| Compound | Space group | System | Method | Remark | Result | observed |
|---|---|---|---|---|---|---|
| hexagonal indium arsenide | P6₃/mmc | - | GFN1-xTB (tight binding) | doubtful: it relaxed to a cell whose proportions differ from the given one's by over 8% | elastic stiffness constant C11 53.65 GPa; elastic stiffness constant C12 112.3 GPa; elastic stiffness constant C13 88.16 GPa; elastic stiffness constant C33 167.8 GPa; elastic stiffness constant C44 78.25 GPa | - |
| trigonal Ag₂Pd₃Mg | P3̄m1 | - | EAM (force field) | - | elastic stiffness constant C11 190.9 GPa; elastic stiffness constant C12 96.32 GPa; elastic stiffness constant C13 69.24 GPa; elastic stiffness constant C33 205.0 GPa; elastic stiffness constant C44 19.18 GPa | - |
| tetragonal Cd₄KSb₃ | P4/mmm | - | hybrid DFT (HSE06) | - | elastic stiffness constant C11 57.77 GPa; elastic stiffness constant C12 7.97 GPa; elastic stiffness constant C13 12.08 GPa; elastic stiffness constant C33 32.02 GPa; elastic stiffness constant C44 -0.54 GPa | - |
| tetragonal Al₂GeO | I4̄2d | - | DFT-PBEsol | doubtful: the cell is unstable against strain in DFT | elastic stiffness constant C11 70.75 GPa; elastic stiffness constant C12 129.9 GPa; elastic stiffness constant C13 76.26 GPa; elastic stiffness constant C33 163.6 GPa; elastic stiffness constant C44 23.87 GPa | - |
| tetragonal Al₅AgTa₂ | P4/mmm | - | EAM (force field) | - | elastic stiffness constant C11 115.2 GPa; elastic stiffness constant C12 164.0 GPa; elastic stiffness constant C13 91.32 GPa; elastic stiffness constant C33 100.8 GPa; elastic stiffness constant C44 34.39 GPa | - |
| trigonal Sc₃GaN₃As | P3m1 | - | DFT-PBEsol | doubtful: the cell is unstable against strain in DFT | elastic stiffness constant C11 153.4 GPa; elastic stiffness constant C12 90.73 GPa; elastic stiffness constant C13 95.58 GPa; elastic stiffness constant C33 161.1 GPa; elastic stiffness constant C44 -77.68 GPa | - |
| α-carbon monoxide | - | - | DFT (LDA) | - | elastic stiffness constant C11 11.19 GPa; elastic stiffness constant C12 19.04 GPa; elastic stiffness constant C44 0.97 GPa | C11 2.41 GPa (α, 61 K, ultrasonic), C12 1.44 GPa (α, 61 K, ultrasonic) |
| cubic AlMoNb₂ | Fm3̄m | - | PET-OMat-S (machine-learned potential) | - | elastic stiffness constant C11 164.1 GPa; elastic stiffness constant C12 173.0 GPa; elastic stiffness constant C44 50.98 GPa | - |
| monoclinic Mg₇Si₄O₁₆H₂ | C2 | - | DFT-PBEsol | in the model cell's axes, which needn't be the real crystal's | elastic stiffness constant C11 250 GPa; elastic stiffness constant C12 66.0 GPa; elastic stiffness constant C13 87.3 GPa; elastic stiffness constant C33 271 GPa; elastic stiffness constant C44 85.5 GPa; elastic stiffness constant C66 80.1 GPa | - |
| monoclinic boron carbide | Cm | - | RPBE | in the model cell's axes, which needn't be the real crystal's | elastic stiffness constant C11 486 GPa; elastic stiffness constant C12 92.7 GPa; elastic stiffness constant C13 86.8 GPa; elastic stiffness constant C33 534 GPa; elastic stiffness constant C44 199 GPa; elastic stiffness constant C66 182 GPa | - |
| trigonal Na₂AgCl₃ | P3̄m1 | cell parameters taken from KNa₂Cl₃ | PET-OMAD-S (machine-learned potential) | - | elastic stiffness constant C11 24.30 GPa; elastic stiffness constant C12 13.88 GPa; elastic stiffness constant C13 6.51 GPa; elastic stiffness constant C33 28.88 GPa; elastic stiffness constant C44 2.19 GPa | - |
| cubic Cr₂U | Fd3̄m | - | DFT (r2SCAN) | doubtful: the cell is unstable against strain in DFT | elastic stiffness constant C11 204.2 GPa; elastic stiffness constant C12 184.7 GPa; elastic stiffness constant C44 -29.12 GPa | - |
| cubic TaHf₇ | Im3̄m | - | DFT-PBEsol | doubtful: the cell is unstable against strain in DFT | elastic stiffness constant C11 107.4 GPa; elastic stiffness constant C12 120.3 GPa; elastic stiffness constant C44 53.71 GPa | - |
| LaScCu2O2Te2 | P4mm | - | DFT (r2SCAN) | doubtful: the cell is unstable against strain in DFT | elastic stiffness constant C11 155.2 GPa; elastic stiffness constant C12 43.28 GPa; elastic stiffness constant C13 52.23 GPa; elastic stiffness constant C33 104.8 GPa; elastic stiffness constant C44 -33.09 GPa | - |
| Tl2PbCl6 | P-3m1 | - | DFT-PBEsol | - | elastic stiffness constant C11 31.60 GPa; elastic stiffness constant C12 10.56 GPa; elastic stiffness constant C13 0.82 GPa; elastic stiffness constant C33 7.72 GPa; elastic stiffness constant C44 -1.68 GPa | - |
| rock-salt chromium nitride | - | - | revPBE+D3 | in the listed cell's axes, as a mean over any domains of the calculated Pmmn structure | elastic stiffness constant C11 599 GPa; elastic stiffness constant C12 96.3 GPa; elastic stiffness constant C13 96.3 GPa; elastic stiffness constant C33 599 GPa; elastic stiffness constant C44 124 GPa; elastic stiffness constant C66 124 GPa | CrN (Fm-3m): C11 540 GPa (film, X-ray diffraction strain analysis of a polycrystalline coating) |
| rhombohedral Bi2Se3 | R-3m | - | revPBE | it relaxed far from the starting structure; from a calculation that gave no moduli | elastic stiffness constant C11 49.2 GPa; elastic stiffness constant C12 11.9 GPa; elastic stiffness constant C13 0.0 GPa; elastic stiffness constant C33 0.3 GPa; elastic stiffness constant C44 0.1 GPa; elastic stiffness constant C66 18.7 GPa | - |
| rhombohedral NaBrF₆ | R3̄m | - | SevenNet-l3i5 (machine-learned potential) | - | elastic stiffness constant C11 24.74 GPa; elastic stiffness constant C12 15.19 GPa; elastic stiffness constant C13 7.95 GPa; elastic stiffness constant C33 48.81 GPa; elastic stiffness constant C44 -49.12 GPa | - |
| tetragonal carbon diselenide | P4₂/mnm | - | r²SCAN+D3(BJ) | - | elastic stiffness constant C11 6.73 GPa; elastic stiffness constant C12 3.12 GPa; elastic stiffness constant C13 6.20 GPa; elastic stiffness constant C33 6.72 GPa; elastic stiffness constant C44 3.80 GPa | - |
| cubic Al₄Rh₃Pt | Im3̄m | - | DFT-PBEsol | doubtful: the cell is unstable against strain in DFT | elastic stiffness constant C11 169.5 GPa; elastic stiffness constant C12 229.6 GPa; elastic stiffness constant C44 113.1 GPa | - |